At the r2SCAN level, La3ThO (space group Pm-3m) (without spin polarization) shows a mass per unit volume of 8.03 g/cc, an energy of cohesion of 5.28 eV atom⁻¹ and a total density of states (TDOS) at E_F of 1.185 per eV per atom.

At the r2SCANh level, cadmium thiogermanate (Cd4GeS6) (space group Cc) shows a total magnetic moment per atom of 0.0 μB/atom.

According to a calculation of effective masses (r2SCAN on HSE06's structure, without spin-orbit coupling), YSbSiO6 (space group P312) has a hole effective mass in the lightest direction of 3.04 m₀, a largest principal effective mass of holes of 7.16 m₀, an energy separation between the highest and second-highest valence bands at the VBM k-point of 0.20 eV, a minimum energy separation to the next conduction band for states near the CBM of 2.18 eV and a minimum splitting between the top two valence bands near the VBM of 0.03 eV.

At the GFN1-xTB (tight binding) level, Ga3P2As (space group P3m1) shows a volume per atom of 23 Å3/atom.

According to r2SCAN, TaVO4 (space group Cmmm) has a saturation magnetization of 0.00 T.

According to a hybrid's calculation of manganese's light (HSE06 ΔSCF on r2SCAN+U's structure, scaled to measurement), KMgPO4·6H2O (space group Pmn21) has an emission energy E_em of Mn²⁺ of 1.68 eV.

According to r2SCAN+D4, Sc(SCN)Cl2 (space group P-1) has a minimum optical vibrational frequency of 60 cm⁻¹, a maximum zone-center phonon frequency with LO-TO splitting of 2180 cm⁻¹, a total bandwidth of hyperbolic dispersion of 232 cm⁻¹ and a lowest polar phonon frequency of 124 cm⁻¹.

According to PBEsol+DMFT at 600 K with a fixed double counting, paramagnetic, FeNiP (space group P-62m) (double counting: fixed, kelvin: 600) has a charge gap of the paramagnetic DMFT solution of 0.0 eV, a DMFT mass enhancement of 2.1, a γ_DMFT per f.u. of 27.2 mJ/(mol K²), a largest long-time local moment (z component, paramagnetic DMFT) of 0.8 μB and a largest instantaneous local magnetic moment along one axis from DMFT of 1.79 μB.

According to PBEsol, ScGaAl2N4 (space group R3m) has a lowest optical-branch frequency at the BZ center (negative for an imaginary mode) of 131.1 cm⁻¹.

At the r2SCAN+rVV10 level, LiAlF4 (space group Cmmm) (remark: without LO-TO splitting) shows a highest-frequency Γ mode without LO–TO splitting of 704 cm⁻¹.

According to r2SCAN+rVV10, Cs2K2TiO4 (space group I-42m) has a total magnetic moment per atom of 0.0 μB/atom.

According to r2SCAN, Pd3CrS4 (space group P42/m) has a mass per unit volume of 5.86 g/cc, a ΔE vs. competing phases of 92 meV/atom and an energy of cohesion of 3.98 eV atom⁻¹.